Computed values

compound, symmetry, system, experiment, theory, remark, result
hP16-WB3, "P6_3/mmc, hexagonal", -, -, "r²SCAN, from the Fermi surface", -, average unscreened plasma frequency 2.89 eV
Li2RhAl, "F-43m, cubic", -, -, DFT-LDA, -, lowest zone-center optical phonon frequency (negative if imaginary) 238.0 cm⁻¹
MoReS4, "Cm, monoclinic", "ultrathin sheet, 2 layers", -, PBE+D3(BJ), -, cleavage energy 0.6 J/m^2
LiBiTe2, "R-3m, rhombohedral", -, -, r2SCAN meta-GGA, -, single-crystal elastic constant C33 48.63 GPa; single-crystal elastic constant C44 16.65 GPa; VRH Poisson's ratio 0.252; longitudinal acoustic velocity (polycrystalline average) 2.959 km s⁻¹; transverse sound velocity v_t of the polycrystalline aggregate 1.703 km s⁻¹; Debye temperature Θ_D from the average sound velocity 181.4 K
YGaAlN3, "Imm2, orthorhombic", -, -, HSE06@PBE, -, computed smallest valence-to-conduction band gap at the same k-point 2.663 eV
NpSn2 (100) surface, "Cmmm, orthorhombic", -, -, RPBE, -, RPBE-calculated hydrogen adsorption energy ΔE_H* 0.09 eV; *CO adsorption energy ΔE from RPBE -0.85 eV; ΔE_H* − ΔE_CO* from RPBE 0.94 eV
LaIr2Si2, "I4/mmm, tetragonal", -, -, DFT (PBEsol), -, density of states N(E) averaged over approximately E_F ± 0.2 eV 0.386 states/eV per atom; Hill shear modulus 109.0 GPa; E_Hill 268.0 GPa; single-crystal elastic constant C11 314.9 GPa; single-crystal elastic constant C12 138.4 GPa; single-crystal elastic constant C13 94.81 GPa
BaSrPdAg, "Pmmn, orthorhombic", -, -, r2SCAN meta-GGA, -, mean atomic volume 32 Å^3/atom
Rb2Re3Se6, "C2/c, monoclinic", -, -, r2SCAN meta-GGA, -, mean atomic volume 26 Å^3/atom
LaNi2In, "Pmma, orthorhombic", -, -, r2SCAN meta-GGA, -, incompressibility 82 GPa
"crystal of SnS with lithium doping of 10^20 per cm³, thermally annealed at 350 °C following 700 °C growth at anion share 1 under hydrogen at 10^−4 bar", -, -, -, VASP (PBEsol with hybrid band edges), "hydrogen from H2 or its compound with the anion, whichever gives it the lower chemical potential", log₁₀ of the hole density in cm⁻³ 20.08; log10(compensating charge concentration [cm^-3]) 16.29
Li5Hg3, "P6_3/mcm, hexagonal", -, -, DFT (PBEsol), -, computed band gap E_g 0.0 eV
CoFe3O6, P-1, -, -, HSE06 hybrid DFT, -, largest site-resolved magnetic moment 3.94 Bohr magnetons; magnetisation μ_0M 0.11 T; energy by which FM order is favored over the best competing order -245 meV per magnetic atom
KSbS2, C2/c, -, "band gap 1.67 eV (polycrystal, 300 K, database entry flagged as not calculated), density 3.19 g/cm³ (direct density measurement)", HSE06 hybrid DFT, -, computed minimum direct band gap 2.37 eV; crystal density 3.07 g/cm³; ΔE vs. competing phases -37 meV/atom
Sr3RuRh5P6, C2, -, -, r2SCAN meta-GGA, -, crystal density 6.39 g/cm³; ΔE vs. competing phases 22 meV/atom; E_coh 5.02 eV/atom; N(E_F) 0.47 per eV per atom
Ba3SnTa2O9, P63/m, -, -, r²SCAN+rVV10, -, computed band gap E_g 2.4 eV
NbNiB2, "Pnma, orthorhombic", -, -, "PBEsol, quasi-harmonic to first order", -, "PBEsol coefficient of linear thermal expansion (CLTE) at room temperature, averaged over the three axes 6.2 ×10⁻⁶ K⁻¹; linear thermal expansivity α averaged from 300 K to 1000 K using the PBEsol functional 7.8 ×10⁻⁶ K⁻¹; PBEsol Grüneisen parameter γ at room temperature 1.65; PBEsol thermal pressure coefficient at room temperature 5.28 MPa/K"
ZnGa2, "P4/mmm, tetragonal", -, -, r2SCAN meta-GGA, -, mean atomic volume 17 Å^3/atom
ε-Ti2N, -, -, -, DFT (PBEsol), -, ω_log 33.8 meV; electron–phonon coupling constant times mean square phonon energy 536 meV²
α-LiAlO2, R-3m, +1.12% shear strain between [0001] and [1-100], -, DFT (PBEsol), -, Hill shear modulus 107.2 GPa; E_Hill 258.9 GPa; energy difference ΔE with respect to the unstrained lattice 0.206 meV/atom; τ 0.734 GPa; VRH Poisson's ratio 0.208
LiBaBr3, "Ama2, orthorhombic", -, -, HSE06 hybrid DFT, -, computed band gap E_g 5.2 eV
AlGaP2, P-4m2, -, -, DFT-LDA, -, mixing enthalpy with respect to F-43m GaP and F-43m AlP 2.741 meV/atom
Nb2O5, "C2, monoclinic", -, Nb2O5 (amorphous): band gap 3.4 eV, HSE06 hybrid DFT, -, computed band gap E_g 3.2 eV
HfZrAs2Br2, "P2/m, monoclinic", "ultrathin sheet, 2 layers", -, PBE+D3(BJ), -, cleavage energy 0.5 J/m^2